According to r²SCAN, Ir-193 Mossbauer data on Ti8IrSn2 (space group Immm) has an iridium isomer shift referenced to metallic iridium of 2.56 mm/s.
According to HSE, the complex formed by a substitutional Cl impurity at the S site and H at an interstitial site in 2H-WS2 has a (0/2+) level relative to the valence band maximum of 0.39 eV, a (0/2+) level's depth below the conduction band minimum of 1.12 eV and a (−/0) level relative to the valence band maximum of 1.30 eV.
At the r²SCAN level, Sc3Rh2IrSn3 (space group P-62m) shows a DOS at the Fermi level of 0.60 per eV per atom.
At the AMSET without the carriers' screening of phonons (r2SCAN's bands fitted to HSE06's, with spin-orbit coupling) level, SnS (space group P213) (temperature: 300, bands: hse06, carriers: holes, doping: 19) shows a p-type Seebeck coefficient S (10¹⁹ cm⁻³, 300 K, AMSET) of 458 uV/K.
At the r2SCAN+rVV10 level, W(110) on SrO(110) (rock salt structure) (remark: this method failed a lab check: a work of adhesion's change between two substrates) shows an interfacial cleavage energy of 1.82 J/m2, an adhesion work (no more than twice the surface energy of the metal) of 1.82 J/m2 and a contact angle of 122 degrees.
According to r²SCAN, FeIr4 (space group I4/m) has a density ρ of 19.77 g/cm3, an energy relative to competing phases of 16 meV/atom, an atomization energy per atom of 6.68 eV atom⁻¹ and a N(EF) of 0.64 per eV per atom.
According to r²SCAN, alpha-Mg2P2O7 (space group P21/c) has a mean Mg Bader volume of 4.9 Å^3, a mean P Bader volume of 2.7 Å^3 and a mean O Bader volume of 14.9 Å^3.
At the r²SCAN level, Cd2ZnGa3As3S3 (space group Pmm2) shows a shear elastic modulus of 32 GPa and a Young's modulus (Y) of 84 GPa.
According to HISS, PbSi2CGe2 (space group P3m1) has a min. optical phonon freq. at Γ (imag. as negative) of 66.19 1/cm.
According to HSE06+SOC, free carriers (electrons) in SiS (space group Cmc21) has a thermoelectric power (TEP) at 900 K with doping of 1e+18 per cubic centimetre of -472 uV/K, a thermoelectric power (TEP) at 900 K with doping of 1e+19 per cubic centimetre of -382 uV/K and a thermoelectric power (TEP) at 900 K with doping of 1e+20 per cubic centimetre of -194 uV/K.
At the r²SCAN level, La2ScIr4Si3 (space group P-4m2) shows a mean La Bader volume of 19.9 Å^3, a mean Sc Bader volume of 10.3 Å^3, a mean Ir Bader volume of 23.6 Å^3 and a mean Si Bader volume of 13.2 Å^3.
At the r2SCAN+rVV10 level, Ra2CuO2Br (space group R-3m) shows a mh* (ab plane) of 7.1 m_0.
At the HSE06+SOC level, hole-type charge carriers in sulvanite Cu3NbSe4 (space group P-43m) shows a thermoelectric power (TEP) at 900 K with doping of 1e+18 per cubic centimetre of 708 uV/K, a thermoelectric power (TEP) at 900 K with doping of 1e+19 per cubic centimetre of 510 uV/K, a thermoelectric power (TEP) at 900 K with doping of 1e+20 per cubic centimetre of 316 uV/K and a thermoelectric power (TEP) at 900 K with doping of 1e+21 per cubic centimetre of 142 uV/K.
According to r²SCAN, SrAg3In (space group Imma) has an interband part of Im ε(ω) at a photon energy of 0.5 eV of 108, an interband part of Im ε(ω) at a photon energy of 0.75 eV of 63, an interband part of Im ε(ω) at a photon energy of 1 eV of 28, an interband part of Im ε(ω) at a photon energy of 1.25 eV of 21, an interband part of Im ε(ω) at a photon energy of 1.5 eV of 15 and an interband part of Im ε(ω) at a photon energy of 2 eV of 8.4.
At the r2SCAN+U level, LiPbCrO4 (space group Imma) shows a density of states effective mass for electrons of 0.64 m_0, a conduction band effective density of states Nc at 300 K of 1.3e+19 cm⁻³, an energy separation to the next conduction band of the same spin of 1.15 eV, a hole effective mass of 4.0 m_0, a hole DOS effective mass of 9.3 m_0 and an effective density of states in the valence band at 300 K of 7.1e+20 cm⁻³.
According to r2SCAN with HSE06 band edges, a substitutional Co impurity at the Ti site in tialite (Al2TiO5) has a 300 K emission peak width (FWHM) for capture of a CBM electron by the 0 charge state of 0.72 eV.
At the r2SCAN+U+rVV10 level, MnHCl3 (space group P-1) shows an E_above_hull of 26 meV/atom and a density ρ of 2.60 g/cm3.
According to r2SCAN+rVV10, Cmcm ZrSi2(021) on Pnma Sr2Sn(001) (remark: this method failed a lab check: work of separation) has a work of separation (WoS) of 1.52 J/m2.
According to GGA-PBEsol, a (100) slab of HgZn2S3 (space group Imm2) (3.9 Å thick film) has a specific surface energy of 0.32 J/m2.
According to r²SCAN, a substitutional Lu impurity at the Si site in a-SiO2 (averaged over sites, EF = E_VBM, μ_Lu from hcp Lu and μ_Si from elemental Si) (remark: the same calculation in HSE06 failed its lab check; a learned potential made the glass) has a formation energy for q = 0 of 2.08 eV and a formation energy for q = -1 of 3.37 eV.
According to r²SCAN, alpha-Eu2Mo3O12 has a formation energy per atom of -2.52 eV atom⁻¹.
According to r²SCAN, CuAl5Se8 (space group C2) has a splitting of the top two valence bands of 0.01 eV.
At the r²SCAN level, Zr3GeP (space group Cmcm) (remark: metallic, and in good metals electrons carry most of the heat) shows a bulk modulus divided by modulus of rigidity of 2.26, a compressional wave velocity of 5.64 km/s, a sound velocity vT (shear mode) of 2.98 km/s, an average speed of sound of 3.33 km/s, a θD of 364 K and a minimum lattice thermal conductivity κ_min of 0.87 W m-1 K-1.
According to r2SCAN+rVV10, P2/c InTaO4(010) on C2/m ZnV2O6(001) has a work of separation (WoS) of 1.09 J/m2, a shortest interatomic distance across the interface of 1.98 Å and a dipole-induced potential shift at the interface of -0.74 eV.
At the r²SCAN level, CoIrCuGe (space group F-43m) shows a mean Bader charge on cobalt atoms of 0.27 e, a mean Bader charge on iridium atoms of -0.93 e, a mean Bader charge on copper atoms of 0.22 e and a mean Bader charge on germanium atoms of 0.43 e.
According to HSE06 with independent particles, CaSn2Ru(SO4)6 (space group R3) (wavelength: 589) has an ε∞ (HSE06-IPA) of 2.51.
According to r²SCAN, Ba2BiSbO6 (space group Fm-3m) has an average volume per atom of 15.8 Å³ per atom. Measurements on it find a volume of 15.79 Å³/atom (diffraction).
At the r²SCAN level, V6MoGe (space group Cmmm) shows a mean Bader charge on vanadium atoms of 0.37 e, a mean Bader charge on molybdenum atoms of -0.94 e and a mean Bader charge on germanium atoms of -1.25 e.
At the r²SCAN level, HfZr4N4 (space group I4/m) shows a magnetic moment per atom of 0.00 μB per atom.
According to r2SCAN+rVV10, a self-trapped hole (STH) in Ba4In2Te2Se5 (space group P4/mbm) has a trapping energy E_trap of 0.12 eV, a level energy relative to the VBM (E − E_VBM) of 0.49 eV, a strain energy of the distorted lattice of 0.37 eV and an activation energy for hopping of 0.04 eV.
According to r2SCAN+rVV10, LaCd(110) on HoMg(110) has a work of separation (WoS) of 2.14 J/m2, a shortest interatomic distance across the interface of 3.09 Å and a contact potential Vc of -0.61 eV.
According to PET-OMat-S (machine-learned potential), Ti4MnCr (space group Cmmm) (SL with (m, n) = (1, 1)) has an average volume per atom of 14.9 Å³ per atom.